Calculated properties

| crystal | symmetry | case | functional | remark | result | expt. |
|---|---|---|---|---|---|---|
| PbMo6S8 Chevrel phase | - | - | DFT (r2SCAN) | the magnetic order is undecided | maximum local magnetic moment 0.12 Bohr magnetons; volume magnetization μ0M 0.06 T; modulus of the electron spin polarization P(EF) 11 %; energy of the lowest non-ferromagnetic order relative to the ferromagnetic state 1 meV per magnetic atom | - |
| Rb2PdSe3S3 | Pm | - | r²SCAN+rVV10 | - | formation energy per atom -0.63 eV atom⁻¹ | - |
| Na8MnO | P-3m1 | - | DFT (r2SCAN) | - | maximum local magnetic moment 3.98 Bohr magnetons; volume magnetization μ0M 0.00 T; modulus of the electron spin polarization P(EF) 0.0 %; energy of the lowest non-ferromagnetic order relative to the ferromagnetic state -97 meV per magnetic atom | - |
| PdCrO4 | Imma | - | DFT (r2SCAN) | - | maximum local magnetic moment 1.10 Bohr magnetons; volume magnetization μ0M 0.00 T; energy of the lowest non-ferromagnetic order relative to the ferromagnetic state -53.8 meV per magnetic atom | - |
| GaB2N2P | I-4m2 | (001) plane strained biaxially by +3.6%, remaining dimensions unchanged | DFT (r2SCAN) | - | hole effective mass mh* harmonically averaged over directions 0.363 m_0; E(ε) − E(0) 35.24 meV atom⁻¹; mean in-plane stress (negative in compression) 15.35 GPa | - |
| tetragonal CsO2 | - | biaxially strained by +3% in the (110) plane | r²SCAN+SOC | - | mean density of states in a window of roughly ±0.2 eV centred on EF 2.269 states/eV per atom; Fermi velocity averaged over the Fermi surface 0.803 10⁵ m/s | - |
| YSbO4 | P2/c | - | DFT (r2SCAN) | - | K0 122 GPa | - |
| Zr2Mo12P7 | P-6 | - | DFT (PBEsol) | - | total magnetic moment per atom 0.00 μB/atom | - |
| Sr2ScAsS2 | I4/mmm | - | hybrid DFT (HSE06) | - | calculated bandgap energy 0.73 eV | - |
| CsCuC4O4 | Cm | - | HSE06, on the structure from r²SCAN, of the electrons alone, at long wavelengths | - | optical birefringence from the HSE06 hybrid functional 0.330; refractive index n (HSE06) 1.647 | - |
| Hg3Ga2Br8 | P-1 | - | GLLB-SC | - | calculated offset of the lowest direct bandgap above the fundamental bandgap with the GLLB-SC functional 0.10 eV | - |
| CaBe2V2O8 | P-3 | temperature: 600 | Boltzmann equation in PET-MAD, on a structure that the potential relaxed and DFT didn't | - | mean lattice thermal conductivity κL at 600 K (BTE, machine learning potential) 4.12 W m⁻¹ K⁻¹; lattice thermal conductivity along the most conductive direction at 600 K from the Boltzmann transport equation with a machine-learned potential 4.53 W m⁻¹ K⁻¹; κL along the lowest-κ direction at 600 K (MLIP, BTE) 3.28 W m⁻¹ K⁻¹; κph anisotropy ratio (max/min, 600 K, MLFF + BTE) 1.38; average isotopically pure lattice thermal conductivity at 600 K (BTE, machine-learning potential) 4.12 W m⁻¹ K⁻¹; mode-averaged relative phonon linewidth ⟨Γ/ω⟩ (MLFF + BTE, 600 K) 3.1 % | - |
| C14 Laves phase BaMg2 | - | - | revTPSS | - | mean density of states in a window of roughly ±0.4 eV centred on EF 0.838 states/eV per atom | - |
| hexagonal MgB2 | - | - | DFT (PBE) | - | formation energy per atom -0.13 eV atom⁻¹ | formation enthalpy -51.5 kJ/mol, or -0.178 eV/atom (calorimetry) |
| LiRh | P-6m2 | (11-20) facet, 3.9 Å thin film | DFT (PBE) | - | calculated bandgap energy 0.00 eV | bulk LiRh (P-6m2): band gap 0 eV (a metal, no gap) |
| RuOCl2F | P42/mnm | - | DFT (r2SCAN) | - | calculated lowest direct bandgap 0.60 eV | - |
| Co2H | I41/amd | - | DFT (r2SCAN) | - | crystallographic density Dx 8.50 g/cm³; decomposition energy (negative if stable) 112 meV atom⁻¹; atomisation energy per atom 3.82 eV atom⁻¹; density of states at the Fermi energy 0.71 per eV per atom | - |
| SrAcCrO4 | I4mm | - | r²SCAN+U | - | total magnetic moment per atom 0.00 μB/atom | - |
| Ba2Ca3Sb3 | P63/mcm | - | DFT (PBE) | - | crystallographic density Dx 4.23 g/cm³; atomisation energy per atom 3.14 eV atom⁻¹; density of states at the Fermi energy 0.35 per eV per atom | - |
| BeGeN2 | Pna21 | - | DFT (r2SCAN) | - | cell volume per atom 9.4 Å³/atom | - |
| Tl2PbHfSe4 | C2/c | - | DFT (r2SCAN) | - | formation energy per atom -0.96 eV atom⁻¹ | - |
| NbTiMo | I4mm | - | DFT (PBEsol) | - | lowest zone-center optical phonon frequency (negative if imaginary) 146.6 cm-1 | - |
| ScFe12 | I4/mmm | - | DFT (r2SCAN) | - | crystallographic density Dx 7.15 g/cm³; decomposition energy (negative if stable) 60 meV atom⁻¹; atomisation energy per atom 4.60 eV atom⁻¹; density of states at the Fermi energy 0.48 per eV per atom | - |
| Li5AgAs2 | Pmmn | - | hybrid DFT (HSE06) | - | formation energy per atom -0.68 eV atom⁻¹ | - |